We ran MACE-MPA-0 (machine-learned potential) on V₂InC in #194 and found that its average volume per atom is 13.5 Å3/atom.
When Ba₄Ta₂O₉ in #165 is calculated with r2SCAN meta-GGA, the hull distance is 85 meV atom⁻¹, the E_coh is 6.46 eV per atom, the ρ is 6.76 g/cm³ and the heat of formation with spin-orbit effects included is -3.146 eV per atom.
We ran HSE06 hybrid DFT on the XPS Se 3d5/2 signal of beta-SnSe in #63 and found that its core-level-to-VBM binding energy difference is 52.88 eV.
When the NdYbS₃ (100) surface in #63 (NdYbS₃ termination above NdYbS₃) is calculated with r2SCAN meta-GGA, the mean in-plane tensile surface stress is 0.8 N/m.
We ran r2SCAN meta-GGA on NaAlF₄ in #14 and found that its absolute value of eQV_zz/h at the aluminum nucleus is 11.0 MHz and its highest NQR transition frequency for Al is 3.28 MHz.
We ran r2SCAN meta-GGA on the WN₂ (311) surface in #227 (half a plane of N termination above W) and found that its mean in-plane tensile surface stress is 2.4 N/m.
We ran r²SCAN+rVV10 on AgF₂ in #64 and found that its a-axis electron effective mass is 0.73 m0, its m_e* along c is 6.6 m0 and its electron effective mass along [010] is 21 m0.
We ran r²SCAN with spin–orbit coupling on NaSb₃F₁₀ in #173 and found that its hole-band spin splitting is 2 meV and its conduction-band spin splitting is 0.00 meV.
We ran r2SCAN meta-GGA on YPd₆Au₅ in #65 and found that its first-neighbor distance r(Pd–Au) is 2.79 Å and its first-neighbor distance r(Y–Pd) is 2.85 Å.
We ran SevenNet-0 (machine-learned potential) on AcZn₂VN₄ in #121 and found that its E_f is -0.71 eV per atom.
When MoAs₂Te₂ in #156 is calculated with r²SCAN+rVV10, the ρ is 6.43 g/cm³, the energy above the convex hull of competing phases is 13 meV atom⁻¹ and the E_coh is 3.58 eV per atom.
When MnMoF5 in C2/c is calculated with HSE06 hybrid DFT, the high-frequency dielectric constant is 2.40, the optical refractive index is 1.55, the birefringence Δn is 0.034, the sub-bandgap reflectance is 0.046 and the electronic polarizability is 7.72 Å³ per formula unit.
We ran r2SCAN meta-GGA on Mg₂Ni₃Si Laves phase and found that its volume-normalized absorption cross section of a small nanosphere in water (400–700 nm) is 20 μm²/μm³ and its volume-normalized absorption cross section of a small nanosphere in water (700–1350 nm) is 4.1 μm²/μm³.
When the K₀.₅Na₀.₅NbO₃/LaGaO₃ heterojunction, coherently strained to (001)-oriented GdScO₃ is calculated with a dielectric-dependent hybrid with spin–orbit coupling (remark: this method failed a lab check: barrier for electrons), the CBO (LaGaO₃ relative to K₀.₅Na₀.₅NbO₃) is 2.438 eV.
We ran r2SCAN meta-GGA on La₆Ru₂RhPt in #146 and found that its first-neighbor distance r(La–Rh) is 2.85 Å, its first-neighbor distance r(La–Ru) is 2.86 Å and its first-neighbor distance r(La–Pt) is 2.93 Å.
When Rb₃MoF₆ in #14 is calculated with r²SCAN+U, the spin splitting between the valence band edges is 3.14 eV and the E_CBM(opposite spin) − E_CBM is 0.17 eV.
We ran r2SCAN meta-GGA on Zn₄B₂S₆O₂₅ in #147 and found that its F_vib(50 K) is 100 meV atom⁻¹, its F_vib(100 K) is 98 meV atom⁻¹, its F_vib(200 K) is 90 meV atom⁻¹, its F_vib(298 K) is 76 meV atom⁻¹, its F_vib(600 K) is 4 meV atom⁻¹ and its F_vib(1000 K) is -141 meV atom⁻¹.
When NiZnSi in #129 is calculated with r2SCAN meta-GGA, the imaginary dielectric function ε_2 (interband only) at 3 eV is 8.5 and the imaginary dielectric function ε_2 (interband only) at 5 eV is 8.2.
When Au2MnAl in Fm-3m is calculated with r2SCAN meta-GGA, the E_f is -0.37 eV per atom.
When NaLiTe (Pnma) is measured, the volume is 25.07 Å³/atom (diffraction). When NaLiTe in Pnma is calculated with r²SCAN+rVV10, the average volume per atom is 24.1 Å3/atom.
When the interface between Ni₃Sn₄ and GaAs(001) is calculated with r²SCAN with HSE06 band edges (remark: this method failed its lab check), the n-type Schottky barrier is 0.68 eV and the p-type Schottky barrier is 0.55 eV.
We ran MACE-MPA-0 (machine-learned potential) on ScAgGa2 in P4/mmm and found that its arithmetic mean of the Voigt and Reuss shear moduli is 36.81 GPa, its E_Hill is 95.25 GPa, its second-order elastic constant C11 is 107.8 GPa, its second-order elastic constant C12 is 51.09 GPa, its second-order elastic constant C13 is 63.90 GPa and its second-order elastic constant C33 is 126.4 GPa.
We ran r²SCAN+rVV10 on TaWIr₆ in #123 and found that its average volume per atom is 14.6 Å3/atom.
We ran PET-MAD-S 1.6 (machine-learned potential) on Al₃BN₂As₂ in #8 (remark: without LO-TO splitting) and found that its highest optical phonon frequency at Γ is 753 cm⁻¹.